Simulation summary

[r2SCAN+rVV10] CsAg3Se2 (C2/m): volume = 25.6 Å³ per atom [measured: volume 26.02 Å³/atom (diffraction)]
[PBEsol] TiNbCo2Si4 (P-4m2): volume = 12.8 Å³ per atom
[r2SCAN] CaAu2F12 (P-4m2) (remark: signs depend on the cell's orientation): second-harmonic coefficient (d31) = -0.45 pm/V
[r2SCAN] TaMo (P21/m): absorption of a small sphere in water (400 to 700 nm) = 11 μm²/μm³, absorption of a small sphere in water (700 to 1350 nm) = 4.1 μm²/μm³
[HSE06] ScInO (R-3m), (10-11) surface, slab thickness = 11.8 Å (remark: doubtful): density of states within about 0.2 eV of the Fermi level = 0.198 states/eV per atom
[PET-MAD-S 1.6 (machine-learned potential)] BaN3Cl (P21/m): formation energy = -1.13 eV per atom
[rMGGAC] HgBiAsSe (R3m), at the lattice parameters of HgInAsSe: calculated band gap = 0.00 eV
[HSE06] zinc-blende InP (F-43m), C-vacancy pair (CP–VIn) (remark: C_P–v_In(+3) can rearrange into a lower defect; C_P–v_In can rearrange into a lower defect; shallow levels aren't counted): highest stable charge = 3 e
[r2SCAN] CaAuZn2Sn (I4mm): electrons per atom (filled shells, Au 5d) = 9.8, band centre from the Fermi level (filled shells, Au 5d) = -4.91 eV, electrons per atom (filled shells, Zn 3d) = 10, band centre from the Fermi level (filled shells, Zn 3d) = -7.42 eV, electrons per atom (filled shells, Sn 5s) = 1.7, band centre from the Fermi level (filled shells, Sn 5s) = -7.49 eV
[PBEsol] ordered PbSe0.4Te0.6 (R-3m), (11-20) surface, slab thickness = 6.7 Å: calculated band gap = 0.00 eV
[r2SCAN] TiNbZnIn (Pmmm): states at the Fermi level = 0.52 per eV per atom
[r2SCAN with HSE06 band edges] ZnGa3ON3 (P1), C at the N position (CN), 1a site at (0.49, 0.5, 0.19): unpaired electrons (charge 0) = 1, unpaired electrons (charge -1) = 0.00
[r2SCAN+rVV10] KNiPS4 (P42/mnm), at 300 K: lattice thermal conductivity within one 100 nm grain (a) = 1.6 W/(m K), lattice thermal conductivity within one 100 nm grain (b) = 1.6 W/(m K), lattice thermal conductivity within one 100 nm grain (c) = 0.38 W/(m K)
[HSE06] Sr2CaMoO6 (P21/c): electronic permittivity = 4.04, refractive index = 2.01, birefringence = 0.019, reflectance below the gap = 0.113, electronic polarisability = 16.6 Å³ per formula unit
[r2SCAN+rVV10] Tl2Sn2S5 (C2/c): calculated least direct gap slope with log volume = 1.79 eV, hydrostatic bulk modulus = 33.7 GPa
[r2SCAN] LaMnGa3 (I-4m2): interband ε2 (0.5 eV) = 27, interband ε2 (0.75 eV) = 25, interband ε2 (1 eV) = 36, interband ε2 (1.25 eV) = 29, interband ε2 (1.5 eV) = 27, interband ε2 (2 eV) = 23
[LDA] Ta2NbCN2 (Pm): density of states within about 0.2 eV of the Fermi level = 0.228 states/eV per atom
[r2SCAN+rVV10 with HSE06 band edges] Pcca BiGaO3(001) on I-43d Bi4Ge3O12(100): valence offset (film less substrate) = 0.44 eV
[PBEsol] AgAu3Al4 (I4mm): density of states within about 0.4 eV of the Fermi level = 0.271 states/eV per atom, highest zone-centre vibration of the computed cell = 325.8 cm⁻¹
[r2SCAN with HSE06 band edges] pyroxene CaZnGe2O6, Al at the Ge position (AlGe) (remark: further charges may be stable): unpaired electrons (charge +1) = 0.00, unpaired electrons (charge 0) = 1, unpaired electrons (charge -1) = 0.00
[r2SCAN+rVV10 with HSE06 band edges] C20H14N2O2 (P-1), F at the O position (FO), Wyck. 2i, x/a = 0.41, y/b = 0.47, z/c = 0.73 (remark: further charges may be stable): transition level above valence band (+1/0) = 1.55 eV, transition level below conduction band (+1/0) = 1.06 eV
[r2SCAN+U] LiFe4CrO8 (C2/m): energy above hull = 13 meV/atom, density = 4.75 g/cm³
[r2SCAN] La5Sn3I (P63/mcm): resistivity times mean free path along worst axis = 99.0 ×10⁻¹⁶ Ω m², spin polarisation of current = 91 %
[r2SCAN] K2BiWO4(PO4) (Ibca): shear modulus = 19.4 GPa, Young's modulus = 51.8 GPa, Poisson ratio = 0.34, density = 4.81 g/cm³, hydrostatic bulk modulus = 52.5 GPa, universal anisotropy index = 2.7
[r2SCAN] amorphous Al38Ca34Si28 oxide (remark: a learned potential made the glass): static dielectric constant = 8.354
[r2SCAN] CaPdPt (Imma) (remark: metallic, and in good metals electrons carry most of the heat): bulk over shear modulus = 2.44, longitudinal sound speed = 4.39 km/s, transverse sound speed = 2.26 km/s, mean sound speed = 2.53 km/s, Debye temperature = 284 K, minimum lattice thermal conductivity = 0.70 W/(m K)
[BEEF-vdW] Cu4SnTe4 (I-42m): volume = 26.3 Å³ per atom
[r2SCAN+U] CsCaTiF6 (C2/m): field gradient Vzz (Cs) = -1.68 ×10²¹ V/m², field gradient's asymmetry (Cs) = 0.59, quadrupole coupling size (Cs) = 0.139 MHz, highest NQR line (Cs) = 0.029 MHz, field gradient Vzz (Ca) = 3.17 ×10²¹ V/m², field gradient's asymmetry (Ca) = 0.43
[HSE06] Mg2Mn3O8 (R-3m): calculated least direct gap = 3.86 eV, density = 4.34 g/cm³, energy above competing phases = -17 meV/atom
[HSE06] Tl2CO3 (C2/m), (001) surface, slab thickness = 12.8 Å: surface ionization energy = 6.42 eV
[r2SCAN with HSE06 band edges] Ca5Au3 on a GaAs (001) substrate (remark: this method failed its lab check): electron barrier = 0.38 eV, hole barrier = 0.85 eV
[HSE06] CoGe2 (Cmce), under biaxial strain of -1.5% in the (001) plane: density of states within about 0.4 eV of the Fermi level = 0.255 states/eV per atom, energy relative to the unstrained cell = 6.097 meV/atom, mean in-plane stress, positive in tension = -4.812 GPa